Compound & Symmetry & Case & Functional & Computed band gap Eg [eV] & measured \\
\hline
KTaF₆ (potassium hexafluorotantalate) & Fm-3m, cubic & - & DFT-HSE06 & 8.79 & - \\
Ba₂ScO₃ & Immm, orthorhombic & +1.5% [001] uniaxial strain, lateral dimensions fixed & DFT-HSE06 & 0.00 & - \\
Na2Co(CO3)(SO4) & P21 & - & r²SCAN+U & 3.14 & - \\
Y₄Hf₃Ti₃O₁₈ & Cm, monoclinic & - & r²SCAN0 & 5.21 & - \\
(B₃P₄H₁₆)(BF₄) & P2₁/m, monoclinic & - & DFT-HSE06 & 6.75 & - \\
Ag2MgCr2O8 & Amm2 & - & DFT-r2SCAN & 1.38 & - \\
InAl(BO₃)₂ & R-3, rhombohedral & - & DFT-r2SCAN & 4.83 & - \\
Sr₀.₅Ba₁.₅ZnWO₆ & Fm-3m, cubic & random-alloy phase & DFT-HSE06 & 4.51 & - \\
ScBr₂I & C2/m, monoclinic & - & rVV10 & 2.20 & - \\
Ca₃₆N₁₁HTe₁₈ & C2, monoclinic & - & HSEsol & 0.97 & - \\
LiTlTe & P4/nmm, tetragonal & - & HSE06+D3 & 1.19 & - \\
Cd₂OSe & Cmc2₁, orthorhombic & - & DFT-HSE06 & 0.33 & - \\
Cu4Au3Zn4 & Immm & - & DFT-r2SCAN & 0.00 & - \\
Sc₃Co₂Si₄ & C2/m, monoclinic & - & DFT-HSE06 & 0.00 & - \\
K₂Zn₂Be₂Si₃O₁₁ & Imma, orthorhombic & - & DFT-HSE06 & 5.53 & - \\
YInS₃ & Pnma, orthorhombic & - & DFT-r2SCAN & 1.43 & - \\
BeZnSe2 & P3m1 & -4.5% uniaxial strain along [0001] & DFT-r2SCAN & 3.05 & - \\
Rb₂PaUS₆ & Fm-3m, cubic & - & DFT-HSE06 & 1.65 & - \\
CuPt-ordered Ga₂AsP & R3m, rhombohedral & - & DFT-HSE06 & 1.92 & Ga2AsP (alloy, F-43m): band gap = 2.0 eV (300 K) \\
Y₂VO₄(AsO₄) & I-4m2, tetragonal & - & GW (G0W0@r²SCAN) & 6.01 & - \\
InScAl6N8 & P3m1 & - & DFT-HSE06 & 2.63 & - \\
HfSSe & - & atomically thin sheet, bilayer, 180° twist, Se on top of Hf & PBE0@PBE & 2.29 & - \\
MnPd₂Ga & I4/mmm, tetragonal & - & PBEsol+DMFT & 0.00 & - \\
TlGaSeTe & P-6m2 & -4.5% biaxial strain in the (0001) plane & PBEsol+D3 & 0.00 & - \\